Laboratory data

compound & method & unit cell volume [Å³] \\
\hline
LiBa2N (P42/nmc, Z = 8, 293 K) & experiment & 908 \\
H6C3NO (Pnma, 88 atoms per cell, 130 K, diffraction) & experiment & 785 \\
RhCr3 (β A15, Pm-3n, Z = 2, annealed 450 h at 1020 °C) & experiment & 102 \\
CuGaCl4 (P-42c, 12 atoms per cell) & experiment & 299 \\
SiO2 (rutile type, P42/mnm, 6 atoms per cell, single crystal, single-crystal XRD) & experiment & 47 \\
Te5O4F22 (I41/a, Z = 4, X-ray diffraction) & experiment & 1960 \\
NpSb (NaCl type, Fm-3m, Z = 4) & experiment & 244 \\
AlPd (CsCl type, Pm-3m, Z = 1, high-temperature form) & experiment & 28 \\
Mg3Si2H4O9 (P31m, Z = 1, diffraction) & experiment & 178 \\
ZrAl (Cmcm, Z = 4, polycrystal, X-ray powder films) & experiment & 156 \\
PrBi (NaCl type, Fm-3m, Z = 4) & experiment & 268 \\
AmN (Fm-3m, Z = 4, X-ray powder diffraction) & experiment & 124 \\
HfV2 (C15 (MgCu2 type), Fd-3m, Z = 8, X-ray diffraction) & experiment & 400 \\
U3Co7B2 (Dy3Ni7B2 type, P63/mmc, Z = 2, X-ray diffraction) & experiment & 300 \\
YbPdAl (Pnma, Z = 4, X-ray diffraction) & experiment & 231 \\
C9H7ClN2S2 (P21, 42 atoms per cell, 298 K, diffraction) & experiment & 538 \\
ThB6 (cubic, Pm-3m, 7 atoms per cell) & experiment & 69 \\
ThOSe (PbFCl type, P4/nmm, 6 atoms per cell) & experiment & 115 \\
PrFeO3 (orthorhombic perovskite, Pnma, Z = 4, 300 K, Pnma setting, neutron powder diffraction) & experiment & 238 \\
H5C2N5 (Pbca, Z = 8, 164 K, diffraction) & experiment & 810 \\
Cs2SiF6 (Fm-3m, 36 atoms per cell, powder, Debye-Scherrer X-ray diffraction) & experiment & 704 \\
Rb2CrO4 (Pnma, Z = 4, diffraction) & experiment & 541 \\
Cs2LiAl3F12 (R-3m, hexagonal axes, 54 atoms per cell, diffraction) & experiment & 740 \\
ZnAgP3O9 (Pcca, Z = 8, diffraction) & experiment & 1490 \\
Ni21Sb2B6 (Cr23C6 type (tau), Fm-3m, Z = 4) & experiment & 1190 \\
ZnS (wurtzite, P63mc, 4 atoms per cell) & experiment & 78 \\
Sr (ccp, Fm-3m, 4 atoms per cell, 298 K) & experiment & 225 \\
Si (Fd-3m, 8 atoms per cell, 298 K, rounded to two digits) & experiment & 158 \\
Fe2TiO4 (ulvospinel, inverse spinel, Fd-3m, Z = 8, approximate) & experiment & 614 \\
ZnTi (B2 (CsCl type), Pm-3m, Z = 1) & experiment & 31 \\
CuCdSb (cubic fluorite-like, F-43m, 12 atoms per cell) & experiment & 246 \\
C5H7O3N3 (P21/c, Z = 4, 120 K, diffraction) & experiment & 684 \\